Simulation summary

CsK3Cl4 [#65], (010)-plane biaxial strain: +4.5%, cell clamped out of plane / DFT (r2SCAN) / min. optical phonon freq. at Γ (imag. as negative): 43.49 cm^-1
Sr4GeSn [R-3m] / DFT (LDA) / min. optical phonon freq. at Γ (imag. as negative): 62.40 cm^-1
Ge3SiO8 [#65] / DFT-PBEsol / min. optical phonon freq. at Γ (imag. as negative): 164.9 cm^-1 / average lattice thermal conductivity at room temperature: 34.64 W/(m·K) / directionally averaged lattice thermal conductivity at room temperature without isotope scattering: 36.24 W/(m·K)
ZrTaHf2 [#225] / MACE-MPA-0 (machine-learned potential) / min. optical phonon freq. at Γ (imag. as negative): -69.94 cm^-1
cubic LaFeO3 [Pm-3m] / BLYP / min. optical phonon freq. at Γ (imag. as negative): 100.4 cm^-1
MnSi2 [Fm-3m] / MACE-MPA-0 (machine-learned potential) / min. optical phonon freq. at Γ (imag. as negative): 164.5 cm^-1
BaFe2C2 [#139], -1.5% isotropic strain within the (001) plane / hybrid DFT (HSE06) / min. optical phonon freq. at Γ (imag. as negative): 89.97 cm^-1
GeSb2S2Te2 [R3m], +3.6% shear strain between [11-20] and [0001] / DFT (LDA) / min. optical phonon freq. at Γ (imag. as negative): 32.84 cm^-1
L10 TaIr / AM05 / min. optical phonon freq. at Γ (imag. as negative): 128.7 cm^-1
Nb3Co2In3 [#189] / DFT-PBEsol / min. optical phonon freq. at Γ (imag. as negative): 94.71 cm^-1
Au5In [#155] / PET-MAD-S 1.6 (machine-learned potential) / min. optical phonon freq. at Γ (imag. as negative): 39.14 cm^-1
Cu6Te3Se [#146] / DFT (r2SCAN) / min. optical phonon freq. at Γ (imag. as negative): 46.39 cm^-1
β-trisilicon tetranitride, uniaxially strained by -1.5% along [11-20] / DFT-PBEsol / min. optical phonon freq. at Γ (imag. as negative): 168.1 cm^-1 / relative permittivity εr (electronic contribution, averaged over directions): 4.312 / direction-averaged n(0): 2.076 [measured: Si3N4 (β, P63/m): refractive index 2.05 (at 589 nm, least principal value, depends strongly on additives or impurities); unstrained Si3N4 (P63/m): electronic permittivity 4]
MgZnO2 [#115] / DFT-PBEsol / min. optical phonon freq. at Γ (imag. as negative): 180.5 cm^-1 / average lattice thermal conductivity at room temperature: 39.67 W/(m·K) / phonon thermal conductivity perpendicular to the c-axis at room temperature: 43.66 W/(m·K) / phonon thermal conductivity along the c-axis at room temperature: 31.69 W/(m·K) / directionally averaged lattice thermal conductivity at room temperature without isotope scattering: 43.04 W/(m·K)
Ba2PbF6 [Immm], +0.8% biaxial strain in the (010) plane / optB88-vdW / min. optical phonon freq. at Γ (imag. as negative): 51.06 cm^-1
InSb3STe5 [Pm] / MACE-MPA-0+D3(BJ) (machine-learned potential) / min. optical phonon freq. at Γ (imag. as negative): 38.17 cm^-1
Cd4Co [#87] / hybrid DFT (HSE06) / min. optical phonon freq. at Γ (imag. as negative): 56.38 cm^-1
Sn5S2Te3 [Cm] / SevenNet-0 (machine-learned potential) / min. optical phonon freq. at Γ (imag. as negative): 32.99 cm^-1
NaAsCO [#148] / DFT (r2SCAN) / min. optical phonon freq. at Γ (imag. as negative): 45.89 cm^-1 / relative permittivity εr (electronic contribution, averaged over directions): 3.626 / direction-averaged n(0): 1.904
Mg3STe2 [Imm2] / DFT (r2SCAN) / min. optical phonon freq. at Γ (imag. as negative): 56.86 cm^-1 / relative permittivity εr (electronic contribution, averaged over directions): 4.689 / direction-averaged n(0): 2.165
CsNaLi2Sn2S4 [#8] / MACE-MPA-0 (machine-learned potential) / min. optical phonon freq. at Γ (imag. as negative): 24.02 cm^-1
Mn3N [P-6m2] / DFT (r2SCAN) / min. optical phonon freq. at Γ (imag. as negative): 187.1 cm^-1
LiSc2NbO6 [#146], +3% isotropic strain within the (0001) plane / PBEsol0+SOC / min. optical phonon freq. at Γ (imag. as negative): 154.9 cm^-1
NbSb4 [C2/c] / DFT-PBEsol / min. optical phonon freq. at Γ (imag. as negative): 48.90 cm^-1